crystal, space group, method, result, measured
Hg5Re2O10, P2_1/c, r2SCAN+rVV10, hydrostatic pressure coefficient of the energy gap 8.6 meV/GPa; calculated volume deformation potential of the band gap a_V -0.33 eV; calculated dE_g^dir/d ln V -1.16 eV; bulk modulus (K) 37.8 GPa, -
Cs2NbSCl5, I4mm, r2SCAN+rVV10, hydrostatic pressure coefficient of the energy gap -60.8 meV/GPa; calculated volume deformation potential of the band gap a_V 0.97 eV; calculated dE_g^dir/d ln V 0.93 eV; bulk modulus (K) 16.0 GPa, -
Na2Ca2(CO3)3, Amm2, DFT (r2SCAN), hydrostatic pressure coefficient of the energy gap 53.6 meV/GPa; calculated volume deformation potential of the band gap a_V -3.56 eV; calculated dE_g^dir/d ln V -3.56 eV; bulk modulus (K) 66.4 GPa, "bulk modulus = 56.6 GPa (single crystal, single-crystal X-ray diffraction to 14 GPa)"
Ba3ScSb3, P2_1/c, r2SCAN+rVV10, hydrostatic pressure coefficient of the energy gap -36.6 meV/GPa; calculated volume deformation potential of the band gap a_V 1.12 eV; calculated dE_g^dir/d ln V 1.03 eV; bulk modulus (K) 30.6 GPa, -
SrLaCuTe2S, Cmcm, r2SCAN+rVV10, hydrostatic pressure coefficient of the energy gap -53.5 meV/GPa; calculated volume deformation potential of the band gap a_V 2.63 eV; calculated dE_g^dir/d ln V 1.81 eV; bulk modulus (K) 49.1 GPa, -
C10H8MnN6O4S2, P-1, r2SCAN+rVV10, hydrostatic pressure coefficient of the energy gap -45.8 meV/GPa; calculated volume deformation potential of the band gap a_V 0.75 eV; calculated dE_g^dir/d ln V 0.70 eV; d(log moment)/d(log volume) 0.06; bulk modulus (K) 16.4 GPa, -
La4N2Te2S, C2/m, r2SCAN+rVV10, hydrostatic pressure coefficient of the energy gap -43.9 meV/GPa; calculated volume deformation potential of the band gap a_V 2.51 eV; calculated dE_g^dir/d ln V 2.51 eV; bulk modulus (K) 57.2 GPa, -
CeMnBr6, P-31m, r2SCAN+U+rVV10, hydrostatic pressure coefficient of the energy gap -27.6 meV/GPa; calculated volume deformation potential of the band gap a_V 0.32 eV; calculated dE_g^dir/d ln V 0.26 eV; d(log moment)/d(log volume) 0.00; bulk modulus (K) 11.8 GPa, -